Computed values

1. SrV2F6 (P-31m, No. 162): r2SCAN+U calculated band gap 2.64 eV
2. chalcopyrite AgGaSe2: HSE06 hybrid DFT calculated band gap 1.44 eV; vs experimental value: band gap = 1.8 eV (powder, optical band gap)
3. Sn2HfTe6 (C2/m), on the lattice of Sn2TiTe6: HSE03+SOC calculated band gap 0.00 eV
4. K2BiCu3F12 (R-3m, No. 166): HSE06 hybrid DFT calculated band gap 0.00 eV
5. Au6Sn5 (C2/c, No. 15), +1.5% biaxial strain in (001), no Poisson relaxation: HSE06 hybrid DFT calculated band gap 0.00 eV
6. Ta14W13MoO76Te (R3): HSE06 hybrid DFT calculated band gap 2.37 eV
7. MgSn3Br8 (C222, No. 21): r2SCAN+rVV10 calculated band gap 1.44 eV
8. ZnSiN2 (R3m, No. 160), 10 GPa: HSE06 hybrid DFT calculated band gap 2.18 eV
9. SrMg5As4 (P-3m1, No. 164), at the lattice parameters of SrMg5P4: HSE06 hybrid DFT calculated band gap 1.62 eV
10. IrPtAl2 (Cmme): r2SCAN+D3(BJ) calculated band gap 0.00 eV
11. Pb3Te2I2 (C2/m): HSE06 hybrid DFT calculated band gap 1.65 eV
12. ZnBe3O4 (I-42m, No. 121): HSE06 hybrid DFT calculated band gap 6.37 eV
13. Ca5Ge3O11 (P-1, No. 2): GW (G0W0@r2SCAN) calculated band gap 6.22 eV
14. C6H5FN2 (P-1, No. 2): HSE06+D3(BJ) calculated band gap 4.67 eV
15. MgCoRhSn (F-43m, No. 216): HSE06 hybrid DFT calculated band gap 0.00 eV
16. Sc2InSe (R-3m), -1.5% uniaxial strain along [11-20]: r2SCAN meta-GGA calculated band gap 0.00 eV
17. Cs2Cu2P6O18·8H2O (P-1, No. 2): HSE06 hybrid DFT calculated band gap 4.61 eV
18. Lu2MgO4 (Fd-3m, No. 227): HSE06 hybrid DFT calculated band gap 5.44 eV
19. BaCa4Zn(110) slab (P4/mmm, No. 123), slab thickness = 8.1 Å: GGA-PBEsol calculated band gap 0.00 eV
20. Ba4SnIr2O12 (R-3m, No. 166): HSE06 hybrid DFT calculated band gap 2.11 eV
21. Mg3ZnSe4 (R-3m, No. 166): GW (G0W0@r2SCAN) calculated band gap 2.07 eV
22. ZrVI6 (P-31m, No. 162): PBEsol0 (remark: not the ground state) calculated band gap 2.21 eV
23. K4ZnSeS2 (P-1, No. 2): HSE06 hybrid DFT calculated band gap 2.75 eV
24. Bi0.125Sc0.875VO4 (I4_1/amd, No. 141), randomly mixed alloy: HSE06 hybrid DFT calculated band gap 3.74 eV